Simulation summary

MgGeF₆ (R-3) by r2SCAN => shear modulus 40 GPa, Young's modulus 83 GPa
YScRh₄Ga₂ (P4/mmm) by r2SCAN => bulk modulus 165 GPa
ScV₄Mn₅ (P4/mmm) by r2SCAN => mean interband ε2 from 800 to 2500 nm 27
ordered MnI₁.₅Cl₀.₅ (C2/m) by r²SCAN+U+rVV10 shifted to the HSE06 gap => onset of direct absorption at 1 per μm 3.95 eV, theoretical onset above band gap 0.52 eV, onset of direct absorption at 10 per μm 4.56 eV, direct absorption at 589 nm 0.00 per μm, efficiency of an ideal solar cell 0.5 μm thick by direct absorption 0.1 %
SrPdCuZn₂ (Imm2) by r2SCAN => absorption of a small sphere in water (400 to 700 nm) 25 μm²/μm³, absorption of a small sphere in water (700 to 1350 nm) 4.0 μm²/μm³
ScHfTe₄ (P2/m) by HSE12 => theoretical band gap 0.00 eV
K2Na(CO3)(HCO3)·2H2O (Pnma) by r²SCAN+rVV10 shifted to the HSE06 gap => onset of direct absorption at 1 per μm 7.62 eV, theoretical onset above band gap 1.28 eV, onset of direct absorption at 10 per μm 8.57 eV, direct absorption at 589 nm 0.00 per μm, efficiency of an ideal solar cell 0.5 μm thick by direct absorption 0.0 %
Th₃N₄ (R-3m) by r2SCAN => bulk modulus 155 GPa
amorphous Ge31Sb23Se25Te21 by r²SCAN+rVV10 (remark: a learned potential made the glass; its conductivities tend to be high) => Cahill-Pohl minimum thermal conductivity at 300 K 0.31 W/(m K), Cahill-Pohl minimum thermal conductivity at high temperature 0.32 W/(m K), longitudinal speed of sound 2.61 km/s, transverse speed of sound 1.44 km/s
K₂MnNp₂Se₆ (C2/m) by r²SCAN+rVV10 => quadrupole coupling size (Mn) 8.38 MHz, highest NQR line (Mn) 2.30 MHz
YbPdIn₂ (Cmcm) by r2SCAN => resistivity times mean free path along worst axis 16.3 ×10⁻¹⁶ Ω m²
LiZn₂ScO₄ (Ama2) by HSE06 => energy relative to the I-42m order 18.58 meV/atom
BiScIrO₆ (P-31c) by r2SCAN => net magnetic moment 0.00 μB/atom
SrYAlTiO₆ (R3) by DD-RSH-CAM with spin-orbit coupling => theoretical excess of the least direct gap over the band gap by DD-RSH-CAM 0.06 eV
K2GeBr4 (C2/m) by HSE06 => formation energy -1.35 eV/atom
Na3Mg4InSi8O22F2 (P1) by a hybrid's calculation of manganese's light (HSE06 ΔSCF on r²SCAN+U's structure, scaled to measurement) => energy of Mn²⁺'s emission 1.95 eV
NiPuF6 (R-3) by r²SCAN+U => distance to the next valence band of its spin 0.19 eV, distance to the valence top of the other spin 1.21 eV
Ti₃Rh–ZrO₂ interface by r2SCAN (remark: a learned potential made the glass; this method failed a lab check: effective work function on HfO₂) => effective work function 3.761 eV
CsLiNpBr₆ (P-31c) by r²SCAN+rVV10 => volume 38.8 Å³/atom
Ba₄MgSi₂N₆ (Fddd), Al_Mg center, under the most favorable growth conditions for the defect by r²SCAN with HSE06 band edges => formation energy with Fermi level in mid gap 0.49 eV
tetragonal Nb₃B₂(100)/cubic TiC(100) stack, coincidence cell 2 by r²SCAN+rVV10 => work of separation 3.40 J/m², shortest distance across 1.58 Å, contact potential -0.00405 eV
PbPdCl₄ (I-4m2) by r²SCAN shifted to the HSE06 gap+SOC => refractive index at long wavelengths 2.09, electronic permittivity 4.37, refractive index at 589 nm 2.19, birefringence at long wavelengths 0.204, birefringence at 589 nm 0.223, onset of direct absorption at 1 per μm 2.93 eV
ordered Cd₀.₇₅Zn₀.₂₅S (P-43m), S_Zn center by r²SCAN with HSE06 band edges => zero phonon line (electron capture at charge +1) 1.48 eV, relaxation energy (electron capture at charge +1) 0.55 eV, mean phonon energy (electron capture at charge +1) 23 meV, classical barrier to nonradiative capture (electron capture at charge +1) 0.40 eV, emission peak if radiative (electron capture at charge +1) 0.93 eV, emission width at 300 K (electron capture at charge +1) 0.41 eV
La₅Ir₂In (I4/mcm) by r2SCAN => mean Bader charge (La) 1.16 e, mean Bader charge (Ir) -1.99 e, mean Bader charge (In) -1.82 e